{"formula": "Th2Ta2O9 (C2221, Z = 8, diffraction)", "source": "experimental", "unit-cell volume": "1330 Å³, or 12.79 Å³ per atom"}
{"formula": "RbLi2I3O9 (P21/c, 60 atoms per cell, diffraction)", "source": "experimental", "unit-cell volume": "976 Å³, or 16.27 Å³ per atom"}